Simulation summary

A7 antimony (Sb) | PBEsol | wavenumber of the lowest-lying optical phonon at the Brillouin zone centre (negative if imaginary) 88.61 1/cm | average linear CTE at 300 K 10.57 10⁻⁶/K | Grüneisen γ(300 K) 0.984 | constant-pressure heat capacity at 300 K 24.79 J/(mol K) | absolute entropy at 298.15 K 46.12 J/(mol K) [observed: linear thermal expansion coefficient 11 10⁻⁶/K (298 K, approximate), Grüneisen parameter 0.86, heat capacity 25.2 J/(mol K) (273 K), standard entropy 45.69 J/(mol K) (metal, 298 K)]
HfAu2Zn (Fm-3m) | PBEsol | wavenumber of the lowest-lying optical phonon at the Brillouin zone centre (negative if imaginary) 86.77 1/cm | average linear CTE at 300 K 11.59 10⁻⁶/K | Grüneisen γ(300 K) 2.307 | constant-pressure heat capacity at 300 K 101.16 J/(mol K) | absolute entropy at 298.15 K 191.80 J/(mol K)
TiAl2 (Cmmm) | PBEsol | wavenumber of the lowest-lying optical phonon at the Brillouin zone centre (negative if imaginary) 220.6 1/cm | average linear CTE at 300 K 10.10 10⁻⁶/K | Grüneisen γ(300 K) 1.471 | constant-pressure heat capacity at 300 K 67.38 J/(mol K) | absolute entropy at 298.15 K 67.08 J/(mol K)
KYS2 (R-3m, No. 166) | PBEsol | wavenumber of the lowest-lying optical phonon at the Brillouin zone centre (negative if imaginary) 106.5 1/cm | average linear CTE at 300 K 14.98 10⁻⁶/K | α_⊥c(300 K) 11.84 10⁻⁶/K | linear expansion coefficient α_∥c at 300 K 21.28 10⁻⁶/K | Grüneisen γ(300 K) 1.359 | constant-pressure heat capacity at 300 K 95.08 J/(mol K)
sodium yttrium sulfide (NaYS2) (R-3m, No. 166), 2 GPa | PET-OMAD-S (machine-learned potential) | wavenumber of the lowest-lying optical phonon at the Brillouin zone centre (negative if imaginary) 138.7 1/cm | average linear CTE at 300 K 6.612 10⁻⁶/K | Grüneisen γ(300 K) 0.618 | constant-pressure heat capacity at 300 K 92.68 J/(mol K) | absolute entropy at 298.15 K 118.36 J/(mol K)
alpha-aluminum hydride (AlH3), 4.5 GPa | PBEsol | wavenumber of the lowest-lying optical phonon at the Brillouin zone centre (negative if imaginary) 284.5 1/cm | average linear CTE at 300 K 5.558 10⁻⁶/K | α_⊥c(300 K) 6.208 10⁻⁶/K | linear expansion coefficient α_∥c at 300 K 4.256 10⁻⁶/K | Grüneisen γ(300 K) 0.449 | constant-pressure heat capacity at 300 K 38.040 J/(mol K) [observed: AlH3 (R-3c) at ambient pressure: heat capacity 40.2 J/(mol K) (298.15 K, evaluated compilation)]
BaCd2Sb2 (P-3m1) | PBEsol | wavenumber of the lowest-lying optical phonon at the Brillouin zone centre (negative if imaginary) 38.97 1/cm | average linear CTE at 300 K 13.19 10⁻⁶/K | Grüneisen γ(300 K) 1.261 | constant-pressure heat capacity at 300 K 124.35 J/(mol K) | absolute entropy at 298.15 K 244.55 J/(mol K)
PdMgF6 (R-3, No. 148) | PBEsol | wavenumber of the lowest-lying optical phonon at the Brillouin zone centre (negative if imaginary) 136.7 1/cm | average linear CTE at 300 K 20.72 10⁻⁶/K | Grüneisen γ(300 K) 0.725 | constant-pressure heat capacity at 300 K 162.88 J/(mol K) | absolute entropy at 298.15 K 171.92 J/(mol K)
InAl2SbAs2 (I-4m2, No. 119) | PET-OMAD-S (machine-learned potential) | wavenumber of the lowest-lying optical phonon at the Brillouin zone centre (negative if imaginary) 59.50 1/cm | average linear CTE at 300 K 5.014 10⁻⁶/K | Grüneisen γ(300 K) 0.594 | constant-pressure heat capacity at 300 K 138.18 J/(mol K) | absolute entropy at 298.15 K 202.38 J/(mol K)
Al2PN (P-4m2, No. 115) | PET-OMAD-S (machine-learned potential) | wavenumber of the lowest-lying optical phonon at the Brillouin zone centre (negative if imaginary) 211.6 1/cm | average linear CTE at 300 K 6.021 10⁻⁶/K | Grüneisen γ(300 K) 1.048 | constant-pressure heat capacity at 300 K 75.80 J/(mol K) | absolute entropy at 298.15 K 66.28 J/(mol K)
gamma-molybdenum monocarbide (MoC) (P-6m2, No. 187) | PET-OMAD-S (machine-learned potential) | wavenumber of the lowest-lying optical phonon at the Brillouin zone centre (negative if imaginary) 579.9 1/cm | average linear CTE at 300 K 4.545 10⁻⁶/K | α_⊥c(300 K) 4.321 10⁻⁶/K | linear expansion coefficient α_∥c at 300 K 4.994 10⁻⁶/K | Grüneisen γ(300 K) 1.506 | constant-pressure heat capacity at 300 K 35.72 J/(mol K) [observed: MoC (hexagonal): linear thermal expansion coefficient 5.76 10⁻⁶/K; MoC (phase not stated): linear thermal expansion coefficient 5.95 10⁻⁶/K (273 to 1073 K), heat capacity 30.9 J/(mol K) (298.15 K)]
tetragonal PbTiO3 (P4mm), at 10 GPa | PET-OMAD-S (machine-learned potential) | wavenumber of the lowest-lying optical phonon at the Brillouin zone centre (negative if imaginary) 39.88 1/cm | average linear CTE at 300 K 1.829 10⁻⁶/K | Grüneisen γ(300 K) 0.336 | constant-pressure heat capacity at 300 K 101.35 J/(mol K) | absolute entropy at 298.15 K 124.50 J/(mol K) [observed: PbTiO3 (P4mm) at ambient pressure: linear thermal expansion coefficient -4.5 10⁻⁶/K (298 to 623 K), standard entropy 112 J/(mol K) (298 K); PbTiO3 (macedonite, P4mm) at ambient pressure: heat capacity 104.4 J/(mol K) (298.15 K)]
defect chalcopyrite HgAl2Se4 (I-4, No. 82) | PBEsol | wavenumber of the lowest-lying optical phonon at the Brillouin zone centre (negative if imaginary) 50.06 1/cm | average linear CTE at 300 K 8.279 10⁻⁶/K | Grüneisen γ(300 K) 0.602 | constant-pressure heat capacity at 300 K 161.77 J/(mol K) | absolute entropy at 298.15 K 256.20 J/(mol K)
InBP2 (P3m1, No. 156) | PET-OMAD-S (machine-learned potential) | wavenumber of the lowest-lying optical phonon at the Brillouin zone centre (negative if imaginary) 94.91 1/cm | average linear CTE at 300 K 4.677 10⁻⁶/K | α_⊥c(300 K) 4.726 10⁻⁶/K | linear expansion coefficient α_∥c at 300 K 4.580 10⁻⁶/K | Grüneisen γ(300 K) 0.624 | constant-pressure heat capacity at 300 K 81.04 J/(mol K)
MoSb (P-6m2, No. 187) | PBEsol | wavenumber of the lowest-lying optical phonon at the Brillouin zone centre (negative if imaginary) 236.0 1/cm | average linear CTE at 300 K 5.606 10⁻⁶/K | Grüneisen γ(300 K) 1.223 | constant-pressure heat capacity at 300 K 47.86 J/(mol K) | absolute entropy at 298.15 K 65.02 J/(mol K)
Heusler YAu2In | PET-OMAD-S (machine-learned potential) | wavenumber of the lowest-lying optical phonon at the Brillouin zone centre (negative if imaginary) 69.06 1/cm | average linear CTE at 300 K 17.00 10⁻⁶/K | Grüneisen γ(300 K) 2.557 | constant-pressure heat capacity at 300 K 101.64 J/(mol K) | absolute entropy at 298.15 K 196.76 J/(mol K)
Cd2MgS3 (Imm2, No. 44) | PET-OMAD-S (machine-learned potential) | wavenumber of the lowest-lying optical phonon at the Brillouin zone centre (negative if imaginary) 51.33 1/cm | average linear CTE at 300 K 3.812 10⁻⁶/K | Grüneisen γ(300 K) 0.423 | constant-pressure heat capacity at 300 K 136.86 J/(mol K) | absolute entropy at 298.15 K 199.08 J/(mol K)
hexagonal diamond (carbon) (C) | PBEsol | wavenumber of the lowest-lying optical phonon at the Brillouin zone centre (negative if imaginary) 521.9 1/cm | average linear CTE at 300 K 1.026 10⁻⁶/K | α_⊥c(300 K) 0.984 10⁻⁶/K | linear expansion coefficient α_∥c at 300 K 1.109 10⁻⁶/K | Grüneisen γ(300 K) 0.746 | constant-pressure heat capacity at 300 K 6.330 J/(mol K) [observed: C (diamond, Fd-3m): Grüneisen parameter 1.1 (293 K, from expansion); C (graphite, P63/mmc): linear thermal expansion coefficient 1 10⁻⁶/K (in the basal plane, mean coefficient), linear thermal expansion coefficient 27 10⁻⁶/K (along c, typical value); C (phase not stated): linear thermal expansion coefficient 1 10⁻⁶/K, heat capacity 8.41 J/(mol K) (298 K, carbon/graphite)]
ZrTa2C3 (Immm, No. 71) | PBEsol | wavenumber of the lowest-lying optical phonon at the Brillouin zone centre (negative if imaginary) 128.2 1/cm | average linear CTE at 300 K 5.460 10⁻⁶/K | Grüneisen γ(300 K) 1.871 | constant-pressure heat capacity at 300 K 112.68 J/(mol K) | absolute entropy at 298.15 K 117.78 J/(mol K)
TaSiC2 (P-4m2, No. 115) | PET-OMAD-S (machine-learned potential) | wavenumber of the lowest-lying optical phonon at the Brillouin zone centre (negative if imaginary) 96.76 1/cm | average linear CTE at 300 K 2.288 10⁻⁶/K | Grüneisen γ(300 K) 0.629 | constant-pressure heat capacity at 300 K 66.76 J/(mol K) | absolute entropy at 298.15 K 65.76 J/(mol K)
AgAl3 (P4/mmm) | PBEsol | wavenumber of the lowest-lying optical phonon at the Brillouin zone centre (negative if imaginary) 76.69 1/cm | average linear CTE at 300 K 18.98 10⁻⁶/K | α_⊥c(300 K) 19.82 10⁻⁶/K | linear expansion coefficient α_∥c at 300 K 17.30 10⁻⁶/K | Grüneisen γ(300 K) 2.207 | constant-pressure heat capacity at 300 K 97.40 J/(mol K)
smithsonite (zinc carbonate) (ZnCO3) | PET-OMAD-S (machine-learned potential) | wavenumber of the lowest-lying optical phonon at the Brillouin zone centre (negative if imaginary) 141.7 1/cm | average linear CTE at 300 K 9.932 10⁻⁶/K | Grüneisen γ(300 K) 1.300 | constant-pressure heat capacity at 300 K 80.00 J/(mol K) | absolute entropy at 298.15 K 81.55 J/(mol K) [observed: linear thermal expansion coefficient 23.51 10⁻⁶/K (calcite type, along c, 298 K), heat capacity 79.7 J/(mol K) (298 K), standard entropy 82.4 J/(mol K) (smithsonite, 298 K)]
ordered In0.5Ga0.25Al0.25N (P-42m, No. 111) | PBEsol | wavenumber of the lowest-lying optical phonon at the Brillouin zone centre (negative if imaginary) 122.5 1/cm | average linear CTE at 300 K 3.683 10⁻⁶/K | Grüneisen γ(300 K) 0.772 | constant-pressure heat capacity at 300 K 36.54 J/(mol K) | absolute entropy at 298.15 K 36.44 J/(mol K)
pyrite-type platinum diphosphide (PtP2) (Pa-3, No. 205) | PBEsol | wavenumber of the lowest-lying optical phonon at the Brillouin zone centre (negative if imaginary) 126.3 1/cm | average linear CTE at 300 K 4.945 10⁻⁶/K | Grüneisen γ(300 K) 1.311 | constant-pressure heat capacity at 300 K 62.31 J/(mol K) | absolute entropy at 298.15 K 63.18 J/(mol K)